Simulation summary

## PbNiIn₂O₆ [R3, no. 146]
HSE06 results
calculated VBM–CBM gap: 1.67 eV

## FrKTe5 [Cm]
r2SCAN+rVV10 results
calculated VBM–CBM gap: 0.60 eV

## AgAlO2 [P63/mmc], +1.2% biaxial strain in the (11-20) plane
HSE06 results
calculated VBM–CBM gap: 2.77 eV
measured: unstrained AgAlO2 (Pna21): band gap = 2.83 eV

## orthorhombic SrSnO3 [Pnma]
HSE06 results
calculated VBM–CBM gap: 3.54 eV
measured: optical gap = 4.1 eV (roughly, an indirect gap, at an unstated temperature)